Calculated properties

PBEsol predicts that RuPtNi3Al5 (P4mm) has a formation energy of -0.74 eV atom⁻¹.

HSE06 predicts that Ba₁₁Sb₁₀ (Immm) has a calculated minimum vertical gap between the valence and conduction bands of 0.50 eV.

HSE06 gives Cs2YMn3Cl12 (R-3m) a max abs(m) in Mn atomic spheres of 4.27 Bohr magnetons.

PBEsol+DMFT at 600 K gives AlTiN₂ (R3̄m) a share of the density of states projected onto magnetic ions at the poorer gap edge in dynamical mean-field theory (0 if there is no gap or a wide band sets it) of 0.00 %.

r2SCAN predicts that CaGeIrO₆ (P3̄1c) has an avg. Bader vol. (Ca) of 12.2 Å³, an avg. Bader vol. (Ge) of 6.1 Å³, an avg. Bader vol. (Ir) of 10.8 Å³ and an avg. Bader vol. (O) of 13.6 Å³.

r2SCAN+rVV10 predicts that K₂BaCdBr₆ (R3) has a CBM effective mass of 0.51 m0.

a learned potential predicts that amorphous Ge17Ga15S68 has a density ρ of 2.736 g/cm3, a number density (ρ_N) of 36.934 atoms/nm³ and an average CN of 2.712.

HSE06 gives a pair made of Cl replacing O and F replacing O in α-aluminum(III) oxide (R3̄c) a metastable (2+/+) level relative to the valence band maximum of 7.20 eV, a metastable (2+/+) level's depth below the conduction band minimum of 0.90 eV, a metastable (+/0) level relative to the valence band maximum of 6.42 eV, a metastable (+/0) level's depth below the conduction band minimum of 1.69 eV, a metastable (0/-) level relative to the valence band maximum of 7.77 eV and a metastable (0/-) level's depth below the conduction band minimum of 0.34 eV.

HSE12 predicts that BaTiV₂O₈ (P3̄m1) has a calculated minimum direct band gap of 4.195 eV.

r2SCAN predicts that O substituting for B in FeNiB (Pnma) (1 in 8) has a DOS near E_F (about ±0.4 eV) of 0.479 states/eV per atom, a spin polarisation of the electronic states near the Fermi level of -37.83 %, a net spin magnetization integrated over the cell of 23.87 Bohr magnetons and a max. atomic spin moment m_s of 2.859 Bohr magnetons.

r2SCAN+rVV10 predicts that (H₃O)Cl·H₂O (P2₁/c) has a hole effective mass m_h* at 4° from [100] of 1.2 m0, a valence-band hole effective mass at an angle of 4° to the reciprocal axis c* of 13 m0 and a b-axis hole effective mass of 30 m0.

HSE06 predicts that ZnCd₃Hg₂S₆ (P1) has a Debye temperature from elastic constants of 219.0 K.

WC predicts that Ta₃Al (P4/mmm) has a DOS near E_F (about ±0.2 eV) of 0.636 states/eV per atom.

r2SCAN gives CeMgRuRh (Pmmm) a resistivity–mean free path product along the worst axis of 14.8 ×10⁻¹⁶ Ω m².

HSE06+SOC gives electrons in HfCoAs (Pnma) an absolute Seebeck coefficient S(T = 600 K) at doping level N = 1e+18 cm⁻³ of -47 μV/K, an absolute Seebeck coefficient S(T = 600 K) at doping level N = 1e+19 cm⁻³ of -49 μV/K, an absolute Seebeck coefficient S(T = 600 K) at doping level N = 1e+20 cm⁻³ of -60 μV/K and an absolute Seebeck coefficient S(T = 600 K) at doping level N = 1e+21 cm⁻³ of -46 μV/K.

a dielectric-dependent hybrid+SOC gives the SrHfO₃/LaScO₃ heterojunction on KNbO₃(001) (remark: this method failed a lab check: barrier for electrons) a conduction band offset E_c(second layer) − E_c(first layer) of 0.419 eV.

r2SCAN predicts that TiV₂ (001) (I4/mmm) has a specific surface energy of 2.12 J/m2.

r2SCAN+rVV10 with HSE06 band edges predicts that the Li(110)/SiC(112̄0) (4H structure) interface has an n-type SBH of 1.55 eV.

r2SCAN gives RbCuTiSeS2 (P21/m) a CBM effective mass of 1.50 m0.

LDA gives Ba₂InO₃F (P4/nmm) (+2% biaxial (001) strain at constant perpendicular cell length) a calculated band gap of 1.97 eV. Experimentally, unstrained Ba2InO3F (P4/nmm) has a band gap of 4.28 eV (powder, diffuse reflectance).

r2SCAN+rVV10 predicts that CuNiGe₃O₈ (Cm) has a formation energy of -1.55 eV atom⁻¹.

r2SCAN predicts that DyOsB₂ (Pnma) has an ω_p of 1.9 eV, a v_F,rms of 0.22 ×10⁶ m/s, a logarithmic average phonon frequency ω_log of 24 meV, a root-mean-square phonon energy ħω_2 weighted by electron–phonon coupling of 38 meV, an electron-phonon coupling constant λ times mean square phonon energy of 900 meV² and a phonon energy ħω where cumulative λ(ω) reaches λ/2 of 17 meV.

PBEsol gives gallium orthotantalate (100) (C2/m) (t_film = 6.0 Å) a CBM depth below vacuum of 3.16 eV.

r2SCAN with HSE06 band edges predicts that Nb replacing Mo in double perovskite Ba₂MgMoO₆ has a no-phonon line energy for electron trapping by the defect in charge state 0 of 2.59 eV, an E_rel (e⁻ capture at q = 0) of 0.92 eV, a mean phonon energy E_ph for capture of an electron by the 0 charge state of 51 meV, a lower limit of the Huang-Rhys parameter for electron capture at q = 0 of 17.8, a classical electron capture barrier ΔE_b (initial charge 0) of 0.76 eV and a luminescence band maximum for radiative capture of an electron by the defect with charge 0 of 1.67 eV.

r2SCAN+rVV10 gives a configurationally random alloy of MgZnSe (24.4% Mg) (F4̄3m) a heat of mixing of 10.4 meV per atom, a regular solution parameter Ω of 0.113 eV per shared site, a density ρ of 4.79 g/cm3 and an excess volume over the linear Vegard interpolation between end members of 0.0 %.

r2SCAN predicts that Sc₂TiRe₃ (R3̄m) has a G-modulus of 59 GPa and a modulus of elasticity in tension of 159 GPa.

r2SCAN+rVV10 gives Sr2Ag2SbP (P-6m2) a formation energy of -0.84 eV atom⁻¹.

r2SCAN+rVV10 predicts that Ca₃Se₂S (Immm) has a Se 4p orbital occupancy per atom of 5.4, a Se 4p-band center vs. VBM (occupied states) of -1.50 eV, a S 3p orbital occupancy per atom of 5.4 and a S 3p-band center vs. VBM (occupied states) of -1.73 eV.

r2SCAN+rVV10 with HSE06 band edges predicts that Mg3HgTe4 (P-43m) has a p-type doping limit above the VBM of 0.35 eV and an n-type doping limit below the CBM of 0.01 eV.

BEEF-vdW gives Cd₃Zn₂S₄Se (R3m) (uniaxial ε_[112̄0] = -1.5%, ε_⊥ = 0) a total energy per atom referenced to zero strain of 1.782 meV per atom and a σ (uniaxial, tension positive) of -1.222 GPa.

r2SCAN predicts that SrPd₄Si₁₂ (Im3̄) has a 4d-projected local density of states at the Fermi level per eV per strontium atom of 0.26, a 4d-projected local density of states at the Fermi level per eV per palladium atom of 0.099 and a 3p-projected local density of states at the Fermi level per eV per silicon atom of 0.53.

r2SCAN+U gives CsMnGa₂(PO₄)₃·2H₂O (C2/c) (300 K) a percentage ratio of third-order to harmonic forces under classical thermal sampling of 15.